First-principles data

Experiment gives unstrained Si (Fd-3m) a volume of 20.02 Å³/atom (298 K, diffraction).
Q: What does PET-OMAD-S (machine-learned potential) give for lonsdaleite Si (+2% biaxial strain in the (0001) plane)?
A: The volume is 20.7 Å³ per atom.

As measured, unstrained BN (F-43m) has a volume of 5.91 Å³/atom (diffraction).
Task: estimate the PBEsol+D3(BJ) result for zinc-blende BN (-0.5% biaxial strain in the (001) plane).
Answer: volume 5.8 Å³ per atom